First-principles data

Formula & Symmetry & Case & measured & Method & V/N [Å³ per atom] \\
\hline
Y4SiS3 & No. 221 & - & - & r2SCAN & 22.1 \\
(FexRh1−x)2O3 (x = 0.75) & No. 167 & random-alloy phase & - & r2SCAN+U & 10.3 \\
HfGaAl2 & No. 123 & - & - & SG4 & 16.6 \\
Nb2Ni3Si & R-3m & - & - & r2SCAN & 12.9 \\
MgYPt2 & No. 225 & - & - & HISS & 18.7 \\
Cs3LuBrCl5 & P1 & - & - & r2SCAN & 38.5 \\
YRuO4 & P21/c & - & - & r2SCAN & 12.0 \\
Y2Ge2O7 & P43212 & - & volume 13.02 Å³/atom (diffraction) & PBEsol & 13.0 \\
YRhAl5 & No. 123 & - & - & r2SCAN & 17.9 \\
Pb2Zn3S2Se3 & R3m & - & - & r2SCAN50 & 26.9 \\
CaSnO3 & No. 161 & - & CaSnO3 (Pm-3m): volume 10.97 Å³/atom (diffraction) & SevenNet-0+D3(BJ) (machine-learned potential) & 12.8 \\
Pd2CuIn & No. 123 & - & - & OFR2 & 15.0 \\
PdF4 & I41md & - & PdF4 (Fdd2): volume 12.57 Å³/atom (diffraction) & BLYP & 13.3 \\
BaSr2Ag4 & No. 71 & - & - & r2SCAN & 30.9 \\
CsRb2BiF6 & No. 146 & - & - & N12 & 23.8 \\
Rb2LiInF6 & No. 225 & - & - & HSE06 & 15.2 \\